HfRh3 [Pm-3m]
functional: r²SCAN
mean atomic volume: 15 Å3/atom
lab value: volume = 14.96 Å³/atom (diffraction)

bixbyite In2O3 [No. 206], zirconium-for-indium substitution complexed with a silicon-for-indium substitution
functional: HSE
pair binding energy (Si_{In}^{•} + Zr_{In}^{•} → (Si_{In}–Zr_{In})^{••}, positive = bound): -0.04 eV

NaAu6Ga4 [P-6m2]
functional: r²SCAN
total magnetic moment per atom: 0.0 μ_B/atom

AuZr2S4 [No. 227]
functional: r²SCAN
real part of the dielectric constant at a wavelength of 633 nm: 13
optical dielectric constant (imaginary part, 633 nm): 7.2

Pb3Se2S [No. 194]
functional: r2SCAN+rVV10
total magnetic moment per atom: 0.0 μ_B/atom

Pd8Ge [No. 139]
functional: r²SCAN
L*: 85
color coordinate a*: 0.00
CIE 1976 b* coordinate: 5
C* (CIELAB color): 5

a-Ca36Mg45Zr19
functional: r²SCAN
remark: a learned potential made the glass; the alloy has partly unmixed
300 K resistivity by the Kubo-Greenwood (KG) method: 127 μΩ-cm

CaCo(AsO4)F [No. 15]
functional: r2SCAN+U
EFG Vzz (F): 6.26 ×10²¹ V/m²
fluorine electric field gradient (EFG) asymmetry parameter: 0.76